crystal  symmetry  case  functional  remark  result  experiment
hexagonal Hg3Li  P63/mmc, #194  -  r2SCAN  -  hull distance 7 meV per atom; E_coh 0.95 eV/atom; DOS at EF 0.27 per eV per atom; bare linear specific-heat coefficient γb 2.56 mJ/(mol K²); ρ 11.76 g/cc; energy of formation including the spin-orbit interaction -0.227 eV/atom  formation enthalpy = -112.1 kJ/mol, or -0.2905 eV/atom (291 K, thermochemical data quoted from Bichowsky and Rossini)
tetragonal AgRh4Ca2Sb3  P-4m2, #115  -  r2SCAN  -  hull distance 62 meV per atom; E_coh 4.29 eV/atom; DOS at EF 0.56 per eV per atom; bare linear specific-heat coefficient γb 13.1 mJ/(mol K²); ρ 7.77 g/cc; energy of formation including the spin-orbit interaction -0.638 eV/atom  -
orthorhombic ScAsO3  Pnma, #62  -  r2SCAN, harmonic, at constant volume  -  harmonic heat capacity CV at 298 K (r2SCAN) 98.5 J/(mol K)  -
orthorhombic Pt3Pd3Mg2  Pmmm, #47  -  r2SCAN  -  hull distance 4 meV per atom; E_coh 4.64 eV/atom; DOS at EF 1.04 per eV per atom; bare linear specific-heat coefficient γb 19.60 mJ/(mol K²); ρ 13.04 g/cc; energy of formation including the spin-orbit interaction -0.527 eV/atom  -
orthorhombic PrK2Br5  Pnma, #62  -  r2SCAN+rVV10  -  vib. entropy (50 K) 67.2 J/(mol K); vib. entropy (100 K) 164.0 J/(mol K); vib. entropy (200 K) 288.8 J/(mol K); vib. entropy (298 K) 365.6 J/(mol K); vib. entropy (600 K) 503.2 J/(mol K); vib. entropy (1000 K) 604.8 J/(mol K)  -
SrCa2O3  P-3m1  -  r2SCAN  -  heat capacity Cv at 50 K 15.0 J/(mol K); heat capacity Cv at 100 K 57.0 J/(mol K); heat capacity Cv at 200 K 109.8 J/(mol K); heat capacity Cv at 298 K 129.0 J/(mol K); heat capacity Cv at 600 K 144.0 J/(mol K); heat capacity Cv at 1000 K 147.6 J/(mol K)  -
hexagonal AlSrSi  P-6m2, #187  -  r2SCAN  -  hull distance 0.0 meV per atom; E_coh 3.82 eV/atom; DOS at EF 0.41 per eV per atom; bare linear specific-heat coefficient γb 2.91 mJ/(mol K²); ρ 3.17 g/cc  AlSrSi (phase not stated): Sommerfeld coefficient = 5.4 mJ/(mol K²)
trigonal Al7Zr11  P-31m, #162  -  a learned potential, harmonic, at constant volume, without any electrons' part, on a structure that the potential relaxed and DFT didn't  -  harmonic heat capacity at 298 K by a learned potential 414 J/(mol K)  -
orthorhombic ScCuBaS3  Cmcm, #63  -  r2SCAN  -  vib. entropy (50 K) 19.2 J/(mol K); vib. entropy (100 K) 61.8 J/(mol K); vib. entropy (200 K) 137.4 J/(mol K); vib. entropy (298 K) 190.8 J/(mol K); vib. entropy (600 K) 291.0 J/(mol K); vib. entropy (1000 K) 366.6 J/(mol K)  -
Sr3ScIrO6  R-3c  -  r2SCAN  -  heat capacity Cv at 50 K 36 J/(mol K); heat capacity Cv at 100 K 103 J/(mol K); heat capacity Cv at 200 K 186 J/(mol K); heat capacity Cv at 298 K 224 J/(mol K); heat capacity Cv at 600 K 260 J/(mol K); heat capacity Cv at 1000 K 268 J/(mol K)  -
tetragonal Al4Au2LaSi  P4/nmm, #129  -  r2SCAN  -  hull distance 0.0 meV per atom; E_coh 4.39 eV/atom; DOS at EF 0.21 per eV per atom; bare linear specific-heat coefficient γb 3.92 mJ/(mol K²); ρ 7.24 g/cc; energy of formation including the spin-orbit interaction -0.700 eV/atom  -
tetragonal Al2Ni5Cu  I4/mmm, #139  -  PBEsol+DMFT  -  electronic heat capacity coefficient 21.152 mJ/(mol K²)  -
Ru4Cu  I4/m  +1.8% shear strain between [100] and [001]  PBEsol+DMFT  -  electronic heat capacity coefficient 18.185 mJ/(mol K²)  -
tetragonal AlZn2AgS4  I-42m, #121  -  r2SCAN, quasi-harmonic to first order, at constant pressure, with the electrons' part, if any  -  heat capacity at constant pressure at 300 K (r2SCAN) 179.2 J/(mol K)  -
orthorhombic Cu2NiY6  Immm, #71  -  r2SCAN  -  hull distance 68 meV per atom; E_coh 4.26 eV/atom; DOS at EF 0.87 per eV per atom; bare linear specific-heat coefficient γb 18.54 mJ/(mol K²); ρ 5.38 g/cc  -
orthorhombic Zn2RhHf  Pmmn, #59  -  r2SCAN  -  hull distance 46 meV per atom; E_coh 4.22 eV/atom; DOS at EF 0.35 per eV per atom; bare linear specific-heat coefficient γb 3.32 mJ/(mol K²); ρ 11.13 g/cc; energy of formation including the spin-orbit interaction -0.535 eV/atom  -
indium-germanium-selenium-sulfur glass (11 at.% In, 48 at.% Ge, 16 at.% Se and 25 at.% S)  -  -  r2SCAN+rVV10  a learned potential made the glass  lattice vibrational entropy at 300 K 4.45 k_B per atom; zero point energy EZP 30.4 meV per atom  -
Sc4Zn2GaAl  R-3m  -  r2SCAN  -  hull distance 0.0 meV per atom; E_coh 3.69 eV/atom; DOS at EF 0.61 per eV per atom; bare linear specific-heat coefficient γb 11.52 mJ/(mol K²); ρ 4.52 g/cc  -
orthorhombic Ru5Mg2B4  Pbam, #55  -  r2SCAN  -  hull distance 0.0 meV per atom; E_coh 5.81 eV/atom; DOS at EF 0.41 per eV per atom; bare linear specific-heat coefficient γb 10.8 mJ/(mol K²); ρ 8.06 g/cc  -
TaNbO4  I41  -  r2SCAN, harmonic, at constant volume  -  harmonic heat capacity CV at 298 K (r2SCAN) 114.0 J/(mol K)  -
CaRhPtSi2  I-4m2  -  r2SCAN  -  hull distance 28 meV per atom; E_coh 5.52 eV/atom; DOS at EF 0.47 per eV per atom; bare linear specific-heat coefficient γb 5.50 mJ/(mol K²); ρ 7.79 g/cc; energy of formation including the spin-orbit interaction -1.005 eV/atom  -
tetragonal ZrBaN2  P4/nmm, #129  -  r2SCAN  -  heat capacity Cv at 50 K 21.6 J/(mol K); heat capacity Cv at 100 K 44.0 J/(mol K); heat capacity Cv at 200 K 69.6 J/(mol K); heat capacity Cv at 298 K 82.0 J/(mol K); heat capacity Cv at 600 K 94.4 J/(mol K); heat capacity Cv at 1000 K 97.6 J/(mol K)  -
Na3Ba2Th3F18  Im-3m  -  r2SCAN+rVV10, harmonic  -  band-edge frequency ratio f_upper/f_lower of the first phononic bandgap calculated with r2SCAN (1 if no gap exists) 1; DFT-r2SCAN zero point energy 40.4 meV per atom; lattice vibrational entropy (r2SCAN, T = 298 K) 762 J/(mol K)  -
Ca2YNi6Zn9  P6/mmm  -  r2SCAN  -  hull distance 0.0 meV per atom; E_coh 3.09 eV/atom; DOS at EF 0.54 per eV per atom; bare linear specific-heat coefficient γb 23.0 mJ/(mol K²); ρ 6.67 g/cc  -
Sc3TlC  Pm-3m  -  r2SCAN  -  hull distance 0.0 meV per atom; E_coh 5.12 eV/atom; DOS at EF 0.06 per eV per atom; bare linear specific-heat coefficient γb 0.70 mJ/(mol K²); ρ 6.25 g/cc; energy of formation including the spin-orbit interaction -0.783 eV/atom  -
monoclinic GaIr2  Pm, #6  -  r2SCAN, harmonic  -  band-edge frequency ratio f_upper/f_lower of the first phononic bandgap calculated with r2SCAN (1 if no gap exists) 1; DFT-r2SCAN zero point energy 27.3 meV per atom; lattice vibrational entropy (r2SCAN, T = 298 K) 108.3 J/(mol K)  -
Ba2ZrPtO6  Fm-3m  -  PET-OMAD-S (machine-learned potential)  -  lowest optical phonon frequency at Γ (imaginary shown as negative) 113.5 cm-1; isotropically averaged linear thermal expansion coefficient (TEC) at 300 K 7.583 10⁻⁶/K; Grüneisen parameter at 300 K 1.548; isobaric heat capacity at 300 K 205.7 J/(mol K); absolute entropy at 298.15 K 235.8 J/(mol K)  -
CuPSe2  Pnma  -  r2SCAN  -  hull distance 60 meV per atom; E_coh 3.20 eV/atom; DOS at EF 0.34 per eV per atom; bare linear specific-heat coefficient γb 3.20 mJ/(mol K²); ρ 4.59 g/cc  -
ScZr3C2Te2  P3m1  -  r2SCAN  -  hull distance 95 meV per atom; E_coh 6.15 eV/atom; DOS at EF 0.35 per eV per atom; bare linear specific-heat coefficient γb 6.64 mJ/(mol K²); ρ 6.82 g/cc; energy of formation including the spin-orbit interaction -1.036 eV/atom  -
rhombohedral VWTe4  R3m, #160  -  PBEsol+DMFT  -  electronic heat capacity coefficient 19.968 mJ/(mol K²)  -
Hf2ZrMoN2  Amm2  -  PBEsol+DMFT  -  electronic heat capacity coefficient 8.364 mJ/(mol K²)  -
triclinic CuTiP2O8  P1, #1  -  r2SCAN  -  hull distance 47 meV per atom; E_coh 5.50 eV/atom; DOS at EF 0.17 per eV per atom; bare linear specific-heat coefficient γb 4.8 mJ/(mol K²); ρ 3.47 g/cc  -